Computed values

Formula	Symmetry	Case	experiment	Functional	Remark	Theoretical bandgap [eV]
Co2RbCs3Br8	#164	-	-	HSE06	-	4.2
NbTiGe	#46	-	-	optB86b-vdW	-	0.0
PbCaCl4	#123	-	-	r2SCAN	-	3.8
C10H14N3O8P	#2	-	-	HSE06	-	3.0
Al3Ga3TeSe2S3	#157	+2% biaxial strain in the (0001) plane, other dimensions held	-	DSH+SOC	-	2.4
CuLa2CsSe3S	#63	-	-	r2SCAN+rVV10	-	1.2
In2BaTe4	#97	-	-	DD-PBE0	-	1.7
Co3Fe2Si	#164	-	-	r2SCAN	-	0.0
wadsleyite (Mg2SiO4)	-	-	Mg2SiO4 (forsterite, Pnma): optical gap = 7.5 eV (single crystal, onset of absorption, possibly excitonic, band gap may be higher, optical transmission)	HSE06	-	6.6
MgInF5	C2/c	-	-	HSE06	-	7.0
Mo2PaAcO8	#82	-	-	r2SCAN+U	-	1.5
AgPdSbTe3	Pnma	-	-	HSE06	-	0.0
Au2Pd3Ti	#65	-	-	HISS	-	0.0
BaTe2	#140	-	-	HSE06	-	1.1
CrV5	#65	-	-	HSEsol	doubtful: it relaxed to a cell whose proportions differ from the given one's by over 8%	0.0
SrIrGe2	R-3m	+1.5% biaxial strain in the (0001) plane	-	HSE12s	-	0.0
TaIrCoAl	R3m	-3% biaxial strain in the (110) plane	-	SCAN0	-	1.7
half-Heusler BiPdGd	-	-	band gap = 0.08 eV (polycrystal, Arrhenius slope of high-temperature resistivity)	PBE0	-	0.9
C12H12NO2P	P21	-	-	r2SCAN+rVV10	-	3.9
Rb3K2AgF6	C2/m	-	-	HSE06	-	5.1
Co4RuW	#216	-	-	LDA (VWN)	-	0.0
RaMgS2	Pmmn	-	-	HSE06	-	3.4
Ga4InIr5	#123	-	-	r2SCAN	-	0.0
Hf3SSe3Te2	Cm	-	-	r2SCAN+rVV10	-	0.2